Compound; Symmetry; Method; Remark; ΘD [K]; observed
β-iron selenide; #129; r2SCAN0; -; 193; Debye temperature = 223 K (in the orthorhombic phase below about 90 K, from the low-temperature heat capacity, on a single crystal)
A15 vanadium-gallium; #223; PBE0; -; 482; Debye temperature = 310 K (0 K, calorimetric, argon-quenched from 1250 °C)
Ba4 Cu3 Ge20; #223; HSE06+D3; perhaps far from converged in the k-mesh; 270; Debye temperature = 258 K (clathrate, single crystal, single-crystal X-ray diffraction)